DFT (r2SCAN) run on intermetallic Sc₂AgAl (space group Fm3̄m) finished: electrons per atom (filled shells, Sc 3d) = 1.8, band centre from the Fermi level (filled shells, Sc 3d) = -1.72 eV, electrons per atom (filled shells, Ag 4d) = 9.7, band centre from the Fermi level (filled shells, Ag 4d) = -5.29 eV, electrons per atom (filled shells, Al 3p) = 2.9, band centre from the Fermi level (filled shells, Al 3p) = -2.03 eV
r2SCAN+rVV10 with HSE06 band edges run on Fm-3m RbF(100) on Fd-3m Ge(100) finished: valence offset (film less substrate) = -5.82 eV, conduction offset (film less substrate) = 1.25 eV
MACE-MPA-0 (machine-learned potential) run on ZnLaYAl (space group F-43m) finished: lowest optical phonon at the zone centre (negative if imaginary) = 85.57 cm⁻¹
r2SCAN+U+rVV10 run on CuMnI4 (space group I-4) finished: plasma frequency = 1.51 eV, rms Fermi velocity = 2.08 ×10⁵ m/s, resistivity times mean free path = 53.8 ×10⁻¹⁶ Ω m², lowest plasma frequency = 1.39 eV, highest plasma frequency = 1.73 eV, resistivity times mean free path along best axis = 44.4 ×10⁻¹⁶ Ω m²
hybrid DFT (HSE06) run on Sc6Ni2PdZn3 (space group Cmmm) finished: volume = 17.7 Å³ per atom
r2SCAN+rVV10 with HSE06 band edges run on K₅AuP₂ (potassium gold phosphide) (space group P6₃/mmc), Va_Au defect finished: transition level above valence band (0/-1) = 0.63 eV, transition level below conduction band (0/-1) = 0.59 eV
r2SCAN+rVV10 run on amorphous Ta₀.₆₈Al₀.₃₂O₂.₁₈ (remark: a learned potential made the glass) finished: harmonic heat capacity (100 K) = 0.137 J/(g K), harmonic heat capacity (150 K) = 0.206 J/(g K), harmonic heat capacity (200 K) = 0.261 J/(g K), harmonic heat capacity (250 K) = 0.305 J/(g K), harmonic heat capacity (300 K) = 0.338 J/(g K), harmonic heat capacity (400 K) = 0.383 J/(g K)
HISS run on Bi₁₂SnO₂₀ (bismuth tin oxide) (space group I23), -3.6% [111] uniaxial strain finished: calculated band gap = 4.16 eV [measured: unstrained Bi12SnO20 (I23): band gap = 2.86 eV (powder, 295 K, diffuse reflectance)]
r2SCAN with HSE06's shift run on amorphous Ge₀.₂₄Sb₀.₃₆Te₀.₂₆S₀.₁₄ (remark: a learned potential made the glass) finished: refractive index at 1550 nm = 4.892
DFT (r2SCAN) run on CeCoGe₂ (cerium cobalt germanide) (space group Cmcm) finished: resistivity times mean free path along worst axis = 43.7 ×10⁻¹⁶ Ω m²
DFT (r2SCAN) run on Cs₄NaHg₃F₁₂ (cesium sodium mercury fluoride) (space group Im3̄m) finished: states at Fermi level with spin-orbit coupling = 0.29 per eV per atom
DFT (r2SCAN) run on SrIrCu2 (space group R-3m) finished: states at the Fermi level per eV per atom of its element (Sr 4d) = 0.18, states at the Fermi level per eV per atom of its element (Ir 5d) = 0.85, states at the Fermi level per eV per atom of its element (Cu 3d) = 0.24